Measured properties

According to lab measurements, Ba2YNbO6 (Fm-3m, Z = 4, X-ray powder diffraction) has a volume of the unit cell of 601.4 Å³.
In the laboratory, Nd3Ga5O12 (garnet, Ia-3d, Z = 8) shows a volume of the unit cell of 1956 Å³.
According to lab measurements, MoS2 (P63/mmc, Z = 2, diffraction) has a volume of the unit cell of 107.2 Å³.
In the laboratory, LaH4C2SO8 (P21/c, Z = 4, diffraction) shows a volume of the unit cell of 694.2 Å³.
In the laboratory, RuS2 (laurite, Pa-3, 12 atoms per cell) shows a volume of the unit cell of 176.6 Å³.
In the laboratory, Na6MnSe4 (P63mc, Z = 2, diffraction) shows a volume of the unit cell of 557.7 Å³.
According to lab measurements, Cs2KTbCl6 (Fm-3m, 40 atoms per cell, powder X-ray diffraction) has a volume of the unit cell of 1379 Å³.
According to lab measurements, C3H3O4N5 (P-1, 60 atoms per cell, 153 K, diffraction) has a volume of the unit cell of 611.8 Å³.
According to lab measurements, RuO2 (P42/mnm, 6 atoms per cell) has a volume of the unit cell of 62.62 Å³.
According to lab measurements, NaEuSe2 (NaFeO2 type, R-3m, hexagonal axes, Z = 3) has a volume of the unit cell of 320.7 Å³.
According to lab measurements, NdInAu2 (Fm-3m, 16 atoms per cell, diffraction) has a volume of the unit cell of 347.4 Å³.
In the laboratory, ZrB12 (D2f, Fm-3m, Z = 4) shows a volume of the unit cell of 408.5 Å³.
According to lab measurements, BaAg2Ge2 (ThCr2Si2 type, I4/mmm, 10 atoms per cell) has a volume of the unit cell of 224.2 Å³.
In the laboratory, MnO2 (pyrolusite (β, rutile type), P42/mnm, 6 atoms per cell) shows a volume of the unit cell of 55.78 Å³.
In the laboratory, HoTlPd (P-62m, 9 atoms per cell, diffraction) shows a volume of the unit cell of 192.5 Å³.
In the laboratory, Fe4As10PbO22 (P-1, 74 atoms per cell, diffraction) shows a volume of the unit cell of 1111 Å³.
In the laboratory, Ce2C3 (Pu2C3 type, I-43d, Z = 8) shows a volume of the unit cell of 604.4 Å³.
In the laboratory, Mn5PB2 (I4/mcm, 32 atoms per cell, 295 K, X-ray powder diffraction) shows a volume of the unit cell of 320.6 Å³.
In the laboratory, Eu11Zn6As12 (C2/m, Z = 2, 200 K, diffraction) shows a volume of the unit cell of 1455 Å³.
In the laboratory, Cd3As2 (D5_9, P42/nmc, 40 atoms per cell) shows a volume of the unit cell of 1011 Å³.
According to lab measurements, VH8N2F5 (Pnma, Z = 4, 93 K, diffraction) has a volume of the unit cell of 526.6 Å³.
According to lab measurements, TaSiAs (tetragonal, P4/nmm, Z = 2) has a volume of the unit cell of 96.19 Å³.
In the laboratory, SiNi3 (Pm-3m, Z = 1) shows a volume of the unit cell of 43.02 Å³.
According to lab measurements, Hf (beta, bcc (A2), Im-3m, 2 atoms per cell, 2073 K, contains 2.9 at.% Zr) has a volume of the unit cell of 47.24 Å³.